Simulation summary

r2SCAN+U gives CuNbO3 (R3c, no. 161) a formation energy of -2.2 eV per atom.
OFR2 predicts that AlCNb2 (R3m, no. 160) has a formation energy of -0.6 eV per atom.
PET-OMat-S (machine-learned potential) predicts that TiFe3Al2 (P4/mmm) has a formation energy of -0.4 eV per atom.
r2SCAN+U gives Fe2K2O6Si (P4_3, no. 78) a formation energy of -2.2 eV per atom.
r2SCAN+rVV10 predicts that CaHg22Mg8RuSe32 (P-42m, no. 111) has a formation energy of -0.5 eV per atom.
RPA@r2SCAN predicts that MnCdS2 (P-4m2) (remark: not the ground state) has a formation energy of -0.9 eV per atom.
r2SCAN meta-GGA predicts that Cu2In9La3 (Immm, no. 71) has a formation energy of -0.5 eV per atom.
r2SCAN meta-GGA gives S2Se2V5 (C2/m, no. 12) a formation energy of -1.0 eV per atom.
r2SCAN meta-GGA predicts that CsSbO3 (R-3) has a formation energy of -1.7 eV per atom.
rev-vdW-DF2 gives SSe7Ta3Ti (Pm, no. 6) a formation energy of -0.9 eV per atom.
DFT (PBEsol) gives Be2IrZnO6 (R-3) (remark: doubtful) a formation energy of -1.5 eV per atom.
Experimentally, NaOCN (R3m) has a formation enthalpy of -405 kJ/mol (298.15 K, critically evaluated thermochemical data). r2SCAN meta-GGA predicts that NaOCN (R3m) has a formation energy of -1.0 eV per atom.
As measured, CrMgO4 (phase not stated) has a formation enthalpy of -318.3 kcal/mol. r2SCAN meta-GGA gives CrMgO4 (Cmcm, no. 63) a formation energy of -2.3 eV per atom.
r2SCAN meta-GGA predicts that AgCu2MnSe4 (I-42m, no. 121) has a formation energy of -0.3 eV per atom.
DFT (PBEsol) predicts that LiNi4Sc8Zn3 (I4/mmm, no. 139) has a formation energy of -0.4 eV per atom.
SevenNet-0+D3(BJ) (machine-learned potential) predicts that LuZr2NbO8 (I-4) has a formation energy of -3.3 eV per atom.